Calculations on Ge3C (#115) with PET-OMAD-S (machine-learned potential) (remark: without LO-TO splitting) yield a highest Γ-point phonon frequency of 566 cm-1.

Calculations on PBiO5 (C2/c) with r2SCAN (remark: without LO-TO splitting) yield a highest Γ-point phonon frequency of 1033 cm-1.

Calculations on TaNbWMo (#99) with PBEsol (remark: without LO-TO splitting) yield a highest Γ-point phonon frequency of 261 cm-1.

Calculations on AuP (Imma) with r2SCAN (remark: without LO-TO splitting) yield a highest Γ-point phonon frequency of 518 cm-1.

With r2SCAN, we obtain for Ca2ScTaO6 (#11) (remark: without LO-TO splitting) a highest Γ-point phonon frequency of 828 cm-1.

Calculations on NaLiBeF4 (#62) with r2SCAN (remark: without LO-TO splitting) yield a highest Γ-point phonon frequency of 893 cm-1.

Measurements on NiSi (Pnma) find a highest zone-centre phonon of 398 cm⁻¹ (film, Raman scattering at room temperature). Calculations on B20 NiSi (P213) with r2SCAN (remark: without LO-TO splitting) yield a highest Γ-point phonon frequency of 389 cm-1.

Calculations on AgZr6Al (#123) with HSE06 (remark: without LO-TO splitting) yield a highest Γ-point phonon frequency of 252 cm-1.

Calculations on ordered BaSe0.25Te0.75 (#47) (at 6 GPa) with r2SCAN (remark: without LO-TO splitting) yield a highest Γ-point phonon frequency of 145 cm-1.

Calculations on ordered Ga0.25Al0.75P (#25) with PBEsol (remark: without LO-TO splitting) yield a highest Γ-point phonon frequency of 442 cm-1.

With r2SCAN, we obtain for WTe3O12 (P2) (remark: without LO-TO splitting) a highest Γ-point phonon frequency of 912 cm-1.

With LDA, we obtain for NbW (#227) (remark: without LO-TO splitting) a highest Γ-point phonon frequency of 256 cm-1.